Computed values

r2SCAN+rVV10 run on orthorhombic Hg2IBr3 [Pmm2, #25] finished: E above hull = 38 meV/atom, crystal binding energy relative to isolated atoms = 1.68 eV per atom, ρ = 6.20 g/cm³, formation energy with SOC = -0.452 eV per atom
r2SCAN meta-GGA run on orthorhombic LaYRh2 [Amm2, #38] finished: modulus of rigidity (G) = 24.5 GPa, modulus of elasticity = 67.3 GPa, Poisson's ratio σ = 0.38, ρ = 8.08 g/cm³, bulk modulus of elasticity = 90.0 GPa, A^U = 1.1
r2SCAN + SOC run on monoclinic Ag2CO3 (remark: The undoped crystal's own electrons and holes change the coefficient by 10 μV/K or more up to 10¹⁸ per cm³ at 600 K and up to 10¹⁹ at 900 K, and the second set's often at heavier doping and lower temperature too. Those values hang on the gap, and on giving electrons and holes the same relaxation time. r2SCAN usually makes a gap too narrow. HSE06 gives these bands a gap of 1.87 eV) finished: intrinsic conductivity per unit relaxation time (σ/τ) along the best-conducting principal axis at T = 600 K = 0.0059 ×10¹⁸ per Ω m s, intrinsic conductivity per unit relaxation time (σ/τ) along the best-conducting principal axis at T = 900 K = 0.14 ×10¹⁸ per Ω m s, undoped electrical conductivity over relaxation time along the second principal axis at 600 K = 0.0036 ×10¹⁸ per Ω m s, undoped electrical conductivity over relaxation time along the second principal axis at 900 K = 0.088 ×10¹⁸ per Ω m s
r2SCAN + SOC run on Zn2GaO2N [Cmc21] finished: intrinsic carrier density at 900 K = 4.2e+15 per cm³
r2SCAN meta-GGA run on LaSi on an amorphous HfO2 substrate (remark: a learned potential made the glass) finished: work function of the separated electrode = 2.63 eV, unrelaxed W_sep = 2.87 J/m^2
r2SCAN + SOC run on cubic HoP [Fm-3m, #225], conduction electrons (remark: The undoped crystal's own electrons and holes change the coefficient by 10 μV/K or more up to 10²⁰ per cm³ at 300 K, up to 10²⁰ at 600 K and up to 10²¹ at 900 K, and the second set's often at heavier doping and lower temperature too. Those values hang on the overlap, and on giving electrons and holes the same relaxation time. r2SCAN can close a real gap. In the DFT code and without spin-orbit coupling, HSE06 gives these bands no gap) finished: 600 K Seebeck coefficient when doped to 1e+18 carriers per cubic centimeter = -9 μV/K, 600 K Seebeck coefficient when doped to 1e+19 carriers per cubic centimeter = -9 μV/K, 600 K Seebeck coefficient when doped to 1e+20 carriers per cubic centimeter = -11 μV/K, 600 K Seebeck coefficient when doped to 1e+21 carriers per cubic centimeter = -26 μV/K
r2SCAN meta-GGA run on tetragonal Sc5Ga2Sb [I4/mcm, #140] finished: atomic volume = 21 Å³ per atom
r2SCAN+rVV10 run on monoclinic Cs2TiCl2F4 [C2/m, #12] finished: E above hull = 42 meV/atom, crystal binding energy relative to isolated atoms = 4.51 eV per atom, ρ = 3.74 g/cm³
r2SCAN+rVV10 run on tetragonal Mg2SiSe4 [I-42m, #121] finished: principal component of the electric field gradient at the selenium site = 25.7 ×10²¹ V/m², electric field gradient asymmetry η at the selenium nucleus = 0.33
r2SCAN meta-GGA run on orthorhombic TaNbRhCu [Pmmm, #47] finished: DOS at E_F with SOC = 0.71 per eV per atom, cohesive energy including spin-orbit coupling = 5.96 eV per atom
HSE06 hybrid DFT run on rhombohedral Ni(SO4)2 [R3, #146] finished: calculated E_g^dir = 1.62 eV
HSE06 + SOC run on orthorhombic RbCdZrF7 [Cmcm, #63], conduction electrons finished: 300 K Seebeck coefficient when doped to 1e+18 carriers per cubic centimeter = -429 μV/K, 300 K Seebeck coefficient when doped to 1e+19 carriers per cubic centimeter = -236 μV/K, 300 K Seebeck coefficient when doped to 1e+20 carriers per cubic centimeter = -80 μV/K
r2SCAN meta-GGA run on orthorhombic Y5In2Ga [Pbam, #55] finished: 450 nm reflectance = 43 %, 550 nm reflectance = 48 %, 633 nm reflectance = 55 %, 650 nm reflectance = 57 %
G₀W₀@r2SCAN, plus r2SCAN's shift by spin-orbit coupling run on orpiment (As2S3) [P2_1/c, #14], geometry optimized at the r²SCAN+rVV10 level finished: calculated E_g^dir = 3.21 eV; vs measured: As2S3 (phase not stated): smallest direct gap 2.9 eV (single crystal, optical absorption and reflectivity)
DFT (PBEsol) run on monoclinic ScAlO3 [P2_1/m, #11] finished: atomic volume = 12 Å³ per atom; vs measured: ScAlO3 (Pnma): volume 9.30 Å³/atom (293 K, diffraction)
r2SCAN+rVV10 run on Sr2ZnBi2 [Cmc21] finished: elastic stiffness constant C11 = 78.1 GPa, elastic stiffness constant C12 = 27.4 GPa, elastic stiffness constant C13 = 24.9 GPa, elastic stiffness constant C22 = 59.7 GPa, elastic stiffness constant C23 = 23.9 GPa, elastic stiffness constant C33 = 33.4 GPa
r2SCAN with HSE06 band edges run on tetragonal AlTaO4 [I4_1md, #109], silicon incorporated on the aluminum sublattice, in the growth limit that most favours this defect (remark: further charges may be stable) finished: formation energy at the VBM for charge state +1 = -2.22 eV, formation energy at the VBM for charge state 0 = 1.28 eV, formation energy at the VBM for charge state -1 = 5.90 eV
r2SCAN meta-GGA run on tetragonal Ti4SnSb [I4mm, #107] finished: DOS at the Fermi level = 0.53 per eV per atom
r2SCAN meta-GGA run on hexagonal TaNiZn [P-62m, #189] finished: Re(ε) at 633 nm = 7.7, imaginary permittivity ε″ at 633 nm = 26
r2SCAN meta-GGA run on Ca11AlAs9 [Iba2] finished: atomic volume = 25 Å³ per atom
r2SCAN+U run on C-type Pu2O3 finished: E above hull = 0.0 meV/atom, ρ = 10.53 g/cm³; vs measured: density 10.2 g/cm³ (cubic, theoretical (fully dense))
r2SCAN meta-GGA run on tetragonal La4InGe2 [I-42d, #122] finished: unscreened Drude plasma frequency ħω_p = 1.57 eV, lowest of the three principal unscreened plasma energies = 1.49 eV, position of the lowest plasmon resonance = 12.54 eV, solar-weighted absorptance of an optically thick sample = 49 %, light transmittance τ_v of a 10 nm layer = 29 %, width of the energy range where the principal components of Re ε differ in sign = 0.00 eV
r2SCAN+rVV10 run on RbBe2InCl6 [C2/c] finished: mean energy of the filled chlorine 3p states measured from the valence band edge = -2.62 eV
r2SCAN+rVV10 run on orthorhombic RbTmHgTe3 [Cmcm, #63] (remark: 4f levels left out) finished: E above hull = 0.0 meV/atom, ρ = 6.77 g/cm³, formation energy with SOC = -1.129 eV per atom
HSE06 hybrid DFT run on monoclinic Cu3Ga3Te4Se2 [C2, #5], fluorine incorporated on the selenium sublattice, site at 0 0.25 0, multiplicity 2, Wyckoff letter a finished: trap level E_t − E_v (+1/−1) = 0.77 eV, trap depth E_c − E_t (+1/−1) = 0.54 eV
r2SCAN meta-GGA run on monoclinic GdGaGe2O7 [P2_1/c, #14] finished: average partial charge on gadolinium by Bader partitioning = 2.27 e, average partial charge on gallium by Bader partitioning = 2.03 e, average partial charge on germanium by Bader partitioning = 2.48 e, average partial charge on oxygen by Bader partitioning = -1.32 e
r2SCAN+rVV10 run on monoclinic Cs2LiNp2S6 [C2/m, #12] finished: absolute value of the nuclear quadrupole coupling constant of lithium = 0.033 MHz, highest-frequency Li NQR line = 0.017 MHz
r2SCAN+U run on monoclinic Ce5Hf2O12 [C2/m, #12] finished: total m_s (with SOC) = 3.94 μB per formula unit
r2SCAN+rVV10 run on rhombohedral Rb3Sc3HfS8 [R-3m, #166] finished: E above hull = 2 meV/atom, crystal binding energy relative to isolated atoms = 5.11 eV per atom, ρ = 3.64 g/cm³, formation energy with SOC = -2.011 eV per atom
r2SCAN meta-GGA run on Cu2Au3Al [Cmmm] finished: Re(ε) at 633 nm = -13, imaginary permittivity ε″ at 633 nm = 5.4
r2SCAN meta-GGA run on rhombohedral Sr7Nb6O21 [R-3, #148] finished: 450 nm reflectance = 12 %, 550 nm reflectance = 9 %, 633 nm reflectance = 6 %, 650 nm reflectance = 6 %
HSEsol run on NaAlGe [P4/nmm] finished: Debye temperature = 329 K